DFT results

1. Ti₂NiGa (P4/mmm): r²SCAN volume per atom 14 Å3/atom
2. LaAu2O4 (C2/c): r²SCAN volume per atom 14 Å3/atom
3. AuSb2 (Pa-3): r²SCAN volume per atom 26 Å3/atom; vs observed: volume 24.60 Å³/atom (diffraction)
4. Cs₃SO₄F (P-43m): r²SCAN volume per atom 23 Å3/atom